Computed values

Compound	Symmetry	System	Theory	Calculated band gap [eV]	observed
CdMg2As2O8	No. 2	with the lattice vectors of Mg2CuAs2O8	MN12-SX	4.57	-
Ba3OS2	No. 164	-	GW (G₀W₀@r2SCAN)	3.44	-
HgAl2 intermetallic	No. 225	-	HSE06 hybrid DFT	0.00	-
Sr6Mn2TiGe3O18	P4mm	-	HSE06 hybrid DFT	1.83	-
HAsTeO5	No. 14	-	r2SCAN+rVV10	3.97	-
MoSSe	No. 156	-	DD-r2SCANH	0.95	MoSSe (Janus 1H monolayer, P3m1): optical gap 1.75 eV (monolayer, 77 K, photoluminescence)
C8H6Br4	P-1	-	r2SCAN+rVV10	3.48	-
SrS3	Aea2	-	HSE06 hybrid DFT	2.13	-
beryllium magnesium tin phosphide (BeMgSn2P4)	No. 121	-	DFT-LDA	0.60	-
ZrRhPdAl intermetallic	No. 119	-	r2SCAN meta-GGA	0.00	-
TiHf2K6Te6Cl3	No. 162	-	r2SCAN+rVV10	0.08	-
ruthenium aluminum silicide (Ru2AlSi)	No. 225	-	N12-SX	0.00	-